* Ba$_{2}$GaTaO$_{6}$ [Fm-3m]: AK13 calculated electronic band gap 4.52 eV
* PbWO$_{4}$ [I4$_{1}$/amd]: r²SCAN calculated electronic band gap 4.02 eV [measured: PbWO4 (I41/a): optical gap = 4.3 eV (exciton peak from polarized reflectivity)]
* Ba2IrO6 [Fm-3m], +4.5% biaxial strain in the (110) plane, other dimensions held: HSE calculated electronic band gap 0.00 eV
* BiRh2Te2 [P63/mmc]: HSE calculated electronic band gap 0.00 eV
* K$_{2}$NiRhF$_{6}$ [I4/mmm]: HSE calculated electronic band gap 2.88 eV
* Ca$_{4}$H$_{7}$F [P-43m]: HSE calculated electronic band gap 2.12 eV
* IrSnTe [P2$_{1}$/c], -3% (001) biaxial strain: HISS+SOC calculated electronic band gap 0.70 eV
* Sr$_{4}$Hf$_{1.857}$Ti$_{1.143}$O$_{10}$ [I4/mmm], substitutionally disordered alloy: HSE calculated electronic band gap 4.24 eV
* HfTi$_{4}$S$_{4}$Se$_{6}$ [P3m1], -3.6% strain applied along the [1-100] axis: rVV10 calculated electronic band gap 0.00 eV
* Sn$_{13}$C [I-4m2], pressure: 4 GPa: r2SCAN-L calculated electronic band gap 0.00 eV
* Ba2AmTaO6 [R-3]: HSE calculated electronic band gap 3.04 eV
* BiMg$_{2}$VO$_{6}$ [Cmcm]: GW (G0W0 from r2SCAN) calculated electronic band gap 5.40 eV
* Hg$_{2}$ZnCl$_{6}$ [C2/c]: r2SCAN+rVV10 calculated electronic band gap 2.88 eV
* Mo$_{3}$Ga$_{4}$ [Immm], keeping the Nb$_{3}$Ga$_{4}$ lattice: GGA-PBEsol calculated electronic band gap 0.00 eV
* Cs$_{5}$NaAs$_{2}$ [P6$_{3}$/mmc]: HSE calculated electronic band gap 0.51 eV
* MgScReN$_{4}$ [Imma]: HSE calculated electronic band gap 2.63 eV
* SnGe$_{3}$C$_{2}$ [P3m1], (11-20)-oriented surface, d$_{slab}$ = 5.4 Å: HSE calculated electronic band gap 0.00 eV
* Hf$_{5}$In$_{3}$, film with its surfaces parallel to the (110) planes, approx. thickness: 11 Å, orientation: {100} (parent cubic basis): HSE calculated electronic band gap 0.00 eV
* Ba$_{6}$Rh$_{2}$AsI$_{3}$ [C2/m]: HSE calculated electronic band gap 1.26 eV
* Pb$_{4}$FeSb$_{6}$S$_{14}$ [P2$_{1}$/c]: r²SCAN calculated electronic band gap 0.63 eV
* Rb$_{2}$Se$_{2}$O$_{5}$ [P1]: GW (G0W0 from HSE06) calculated electronic band gap 6.88 eV
* Li$_{2}$BeI$_{4}$ [I-42m]: HSE calculated electronic band gap 5.31 eV
* SiGe [I213]: TM (remark: doubtful: the cell isn't fully relaxed) calculated electronic band gap 0.00 eV [measured: Si0.5Ge0.5 (alloy, amorphous): optical gap = 1.45 eV (film, hydrogenated a-Si,Ge:H, about 50 at.% Ge, glow discharge, Tauc plot)]
* BaGa$_{2}$Te$_{4}$ [P4/nbm]: r2SCAN+rVV10 calculated electronic band gap 0.78 eV